DFT results

DFT-r2SCAN predicts that Ca2(PO4)Cl (space group Pbcm) has a 50 K vibrational entropy of 8.8 J/(mol K), a 100 K vibrational entropy of 40.0 J/(mol K), a 200 K vibrational entropy of 107.2 J/(mol K), a 298 K vibrational entropy of 160.8 J/(mol K), a 600 K vibrational entropy of 275.2 J/(mol K) and a 1000 K vibrational entropy of 370.4 J/(mol K).

DFT-r2SCAN predicts that ordered In0.5Ga0.5F3 (space group R-3) has a 50 K vibrational entropy of 7.2 J/(mol K), a 100 K vibrational entropy of 25.6 J/(mol K), a 200 K vibrational entropy of 63.6 J/(mol K), a 298 K vibrational entropy of 94.0 J/(mol K), a 600 K vibrational entropy of 156.8 J/(mol K) and a 1000 K vibrational entropy of 206.4 J/(mol K).

DFT-r2SCAN predicts that NiMgGe (space group Pnma) has a 50 K vibrational entropy of 6.9 J/(mol K), a 100 K vibrational entropy of 26.7 J/(mol K), a 200 K vibrational entropy of 64.5 J/(mol K), a 298 K vibrational entropy of 91.2 J/(mol K), a 600 K vibrational entropy of 141.6 J/(mol K) and a 1000 K vibrational entropy of 179.4 J/(mol K).

DFT-r2SCAN predicts that BaPtSi (space group P213) has a 50 K vibrational entropy of 17.7 J/(mol K), a 100 K vibrational entropy of 45.9 J/(mol K), a 200 K vibrational entropy of 86.1 J/(mol K), a 298 K vibrational entropy of 113.1 J/(mol K), a 600 K vibrational entropy of 163.5 J/(mol K) and a 1000 K vibrational entropy of 201.3 J/(mol K).

DFT-r2SCAN gives LaAuO (space group P4/nmm) a 50 K vibrational entropy of 26.4 J/(mol K), a 100 K vibrational entropy of 53.4 J/(mol K), a 200 K vibrational entropy of 91.2 J/(mol K), a 298 K vibrational entropy of 117.0 J/(mol K), a 600 K vibrational entropy of 166.8 J/(mol K) and a 1000 K vibrational entropy of 204.3 J/(mol K).

DFT-r2SCAN predicts that Fe4Mn8Y (space group Cm) has a 50 K vibrational entropy of 22 J/(mol K), a 100 K vibrational entropy of 108 J/(mol K), a 200 K vibrational entropy of 272 J/(mol K), a 298 K vibrational entropy of 389 J/(mol K), a 600 K vibrational entropy of 607 J/(mol K) and a 1000 K vibrational entropy of 771 J/(mol K).

r2SCAN+U gives MnGeTeO6 (space group P-31c) a 50 K vibrational entropy of 7.2 J/(mol K), a 100 K vibrational entropy of 32.4 J/(mol K), a 200 K vibrational entropy of 93.6 J/(mol K), a 298 K vibrational entropy of 149.4 J/(mol K), a 600 K vibrational entropy of 279.9 J/(mol K) and a 1000 K vibrational entropy of 387.9 J/(mol K).

DFT-r2SCAN gives ordered ZnTe0.125Se0.875 (space group F-43m) a 50 K vibrational entropy of 9.8 J/(mol K), a 100 K vibrational entropy of 27.2 J/(mol K), a 200 K vibrational entropy of 55.0 J/(mol K), a 298 K vibrational entropy of 73.4 J/(mol K), a 600 K vibrational entropy of 107.4 J/(mol K) and a 1000 K vibrational entropy of 132.8 J/(mol K).

r2SCAN+rVV10 gives Na2LiY3Se6 (space group C2/m) a 50 K vibrational entropy of 46 J/(mol K), a 100 K vibrational entropy of 155 J/(mol K), a 200 K vibrational entropy of 326 J/(mol K), a 298 K vibrational entropy of 438 J/(mol K), a 600 K vibrational entropy of 642 J/(mol K) and a 1000 K vibrational entropy of 794 J/(mol K).

DFT-r2SCAN gives InB4O7 (space group Pmn21) a 50 K vibrational entropy of 8 J/(mol K), a 100 K vibrational entropy of 29 J/(mol K), a 200 K vibrational entropy of 77 J/(mol K), a 298 K vibrational entropy of 128 J/(mol K), a 600 K vibrational entropy of 268 J/(mol K) and a 1000 K vibrational entropy of 401 J/(mol K).

DFT-r2SCAN predicts that AuBe5 (space group F-43m) has a 50 K vibrational entropy of 7.2 J/(mol K), a 100 K vibrational entropy of 23.4 J/(mol K), a 200 K vibrational entropy of 62.4 J/(mol K), a 298 K vibrational entropy of 100.2 J/(mol K), a 600 K vibrational entropy of 186.6 J/(mol K) and a 1000 K vibrational entropy of 259.2 J/(mol K).

DFT-r2SCAN gives B2 InLa a 50 K vibrational entropy of 22.2 J/(mol K), a 100 K vibrational entropy of 48.6 J/(mol K), a 200 K vibrational entropy of 80.6 J/(mol K), a 298 K vibrational entropy of 100.0 J/(mol K), a 600 K vibrational entropy of 134.6 J/(mol K) and a 1000 K vibrational entropy of 160.0 J/(mol K).

DFT-r2SCAN predicts that Dy2Sn2O7 (space group Fd-3m) has a 50 K vibrational entropy of 18 J/(mol K), a 100 K vibrational entropy of 60 J/(mol K), a 200 K vibrational entropy of 152 J/(mol K), a 298 K vibrational entropy of 229 J/(mol K), a 600 K vibrational entropy of 395 J/(mol K) and a 1000 K vibrational entropy of 529 J/(mol K).

DFT-r2SCAN predicts that Ir2BaO6 (space group P-31m) has a 50 K vibrational entropy of 27.0 J/(mol K), a 100 K vibrational entropy of 66.6 J/(mol K), a 200 K vibrational entropy of 141.3 J/(mol K), a 298 K vibrational entropy of 203.4 J/(mol K), a 600 K vibrational entropy of 338.4 J/(mol K) and a 1000 K vibrational entropy of 447.3 J/(mol K).

r2SCAN+rVV10 predicts that Pd3Cs2S4 (space group Fmmm) has a 50 K vibrational entropy of 54.9 J/(mol K), a 100 K vibrational entropy of 128.7 J/(mol K), a 200 K vibrational entropy of 243.9 J/(mol K), a 298 K vibrational entropy of 323.1 J/(mol K), a 600 K vibrational entropy of 473.4 J/(mol K) and a 1000 K vibrational entropy of 586.8 J/(mol K).

r2SCAN+rVV10 gives C10H16CdN6NiO2 (space group C2/c) a 50 K vibrational entropy of 61 J/(mol K), a 100 K vibrational entropy of 158 J/(mol K), a 200 K vibrational entropy of 328 J/(mol K), a 298 K vibrational entropy of 461 J/(mol K), a 600 K vibrational entropy of 788 J/(mol K) and a 1000 K vibrational entropy of 1112 J/(mol K).

DFT-r2SCAN predicts that VCr3Mg2S8 (space group R-3m) has a 50 K vibrational entropy of 17 J/(mol K), a 100 K vibrational entropy of 77 J/(mol K), a 200 K vibrational entropy of 220 J/(mol K), a 298 K vibrational entropy of 335 J/(mol K), a 600 K vibrational entropy of 563 J/(mol K) and a 1000 K vibrational entropy of 736 J/(mol K).

r2SCAN+rVV10 gives C4H4CuN4O6 (space group Pmna) a 50 K vibrational entropy of 36 J/(mol K), a 100 K vibrational entropy of 97 J/(mol K), a 200 K vibrational entropy of 198 J/(mol K), a 298 K vibrational entropy of 277 J/(mol K), a 600 K vibrational entropy of 471 J/(mol K) and a 1000 K vibrational entropy of 661 J/(mol K).

r2SCAN+rVV10 predicts that C2H4N8O2Zn (space group C2/c) has a 50 K vibrational entropy of 20 J/(mol K), a 100 K vibrational entropy of 65 J/(mol K), a 200 K vibrational entropy of 148 J/(mol K), a 298 K vibrational entropy of 218 J/(mol K), a 600 K vibrational entropy of 393 J/(mol K) and a 1000 K vibrational entropy of 559 J/(mol K).

r2SCAN+rVV10 predicts that AgCaSb (space group P63mc) has a 50 K vibrational entropy of 19.8 J/(mol K), a 100 K vibrational entropy of 51.6 J/(mol K), a 200 K vibrational entropy of 96.6 J/(mol K), a 298 K vibrational entropy of 124.8 J/(mol K), a 600 K vibrational entropy of 176.4 J/(mol K) and a 1000 K vibrational entropy of 214.5 J/(mol K).

DFT-r2SCAN gives sigma-phase AlNb2 a 50 K vibrational entropy of 4.5 J/(mol K), a 100 K vibrational entropy of 22.2 J/(mol K), a 200 K vibrational entropy of 57.3 J/(mol K), a 298 K vibrational entropy of 83.4 J/(mol K), a 600 K vibrational entropy of 133.2 J/(mol K) and a 1000 K vibrational entropy of 170.7 J/(mol K).

r2SCAN+U gives UK2Cl6 (space group P-1) a 50 K vibrational entropy of 78.3 J/(mol K), a 100 K vibrational entropy of 173.7 J/(mol K), a 200 K vibrational entropy of 304.2 J/(mol K), a 298 K vibrational entropy of 388.8 J/(mol K), a 600 K vibrational entropy of 541.8 J/(mol K) and a 1000 K vibrational entropy of 656.1 J/(mol K).

DFT-r2SCAN predicts that CaH2P4O12 (space group P21/c) has a 50 K vibrational entropy of 27 J/(mol K), a 100 K vibrational entropy of 82 J/(mol K), a 200 K vibrational entropy of 192 J/(mol K), a 298 K vibrational entropy of 287 J/(mol K), a 600 K vibrational entropy of 517 J/(mol K) and a 1000 K vibrational entropy of 726 J/(mol K).

DFT-r2SCAN gives GaO (space group P41212) a 50 K vibrational entropy of 3.6 J/(mol K), a 100 K vibrational entropy of 12.4 J/(mol K), a 200 K vibrational entropy of 29.6 J/(mol K), a 298 K vibrational entropy of 43.8 J/(mol K), a 600 K vibrational entropy of 74.0 J/(mol K) and a 1000 K vibrational entropy of 98.2 J/(mol K).

DFT-r2SCAN predicts that ordered AgSn0.5Ge0.5S2 (space group Pmn21) has a 50 K vibrational entropy of 29.2 J/(mol K), a 100 K vibrational entropy of 64.4 J/(mol K), a 200 K vibrational entropy of 116.4 J/(mol K), a 298 K vibrational entropy of 152.0 J/(mol K), a 600 K vibrational entropy of 219.2 J/(mol K) and a 1000 K vibrational entropy of 269.6 J/(mol K).

DFT-r2SCAN predicts that La2O4 (space group C2/m) has a 50 K vibrational entropy of 9.0 J/(mol K), a 100 K vibrational entropy of 36.0 J/(mol K), a 200 K vibrational entropy of 94.8 J/(mol K), a 298 K vibrational entropy of 141.6 J/(mol K), a 600 K vibrational entropy of 235.8 J/(mol K) and a 1000 K vibrational entropy of 309.6 J/(mol K).

r2SCAN+U gives NiPbF6 (space group R-3) a 50 K vibrational entropy of 19.2 J/(mol K), a 100 K vibrational entropy of 62.4 J/(mol K), a 200 K vibrational entropy of 144.0 J/(mol K), a 298 K vibrational entropy of 207.2 J/(mol K), a 600 K vibrational entropy of 335.2 J/(mol K) and a 1000 K vibrational entropy of 434.4 J/(mol K).

DFT-r2SCAN predicts that orthorhombic cobalt ditelluride (CoTe2) (space group Pnnm) has a 50 K vibrational entropy of 11.7 J/(mol K), a 100 K vibrational entropy of 39.6 J/(mol K), a 200 K vibrational entropy of 82.8 J/(mol K), a 298 K vibrational entropy of 110.7 J/(mol K), a 600 K vibrational entropy of 162.0 J/(mol K) and a 1000 K vibrational entropy of 199.8 J/(mol K). In experiments on it, the standard entropy is 114.5 J/(mol K) (298.15 K, adiabatic-shield calorimetry from 5 K).

DFT-r2SCAN gives TiZrCuO5 (space group P212121) a 50 K vibrational entropy of 8.0 J/(mol K), a 100 K vibrational entropy of 33.6 J/(mol K), a 200 K vibrational entropy of 92.8 J/(mol K), a 298 K vibrational entropy of 147.2 J/(mol K), a 600 K vibrational entropy of 265.6 J/(mol K) and a 1000 K vibrational entropy of 363.2 J/(mol K).

DFT-r2SCAN predicts that Gd2TiO5 (space group P21/c) has a 50 K vibrational entropy of 13.6 J/(mol K), a 100 K vibrational entropy of 47.2 J/(mol K), a 200 K vibrational entropy of 116.8 J/(mol K), a 298 K vibrational entropy of 173.6 J/(mol K), a 600 K vibrational entropy of 295.2 J/(mol K) and a 1000 K vibrational entropy of 392.8 J/(mol K).

r2SCAN+rVV10 gives CrPt2Se6 (space group C2/m) a 50 K vibrational entropy of 35.1 J/(mol K), a 100 K vibrational entropy of 107.1 J/(mol K), a 200 K vibrational entropy of 228.6 J/(mol K), a 298 K vibrational entropy of 311.4 J/(mol K), a 600 K vibrational entropy of 463.5 J/(mol K) and a 1000 K vibrational entropy of 576.9 J/(mol K).

DFT-r2SCAN gives CuCrTeO6 (space group P42nm) a 50 K vibrational entropy of 5.4 J/(mol K), a 100 K vibrational entropy of 27.9 J/(mol K), a 200 K vibrational entropy of 90.9 J/(mol K), a 298 K vibrational entropy of 149.4 J/(mol K), a 600 K vibrational entropy of 281.7 J/(mol K) and a 1000 K vibrational entropy of 390.6 J/(mol K).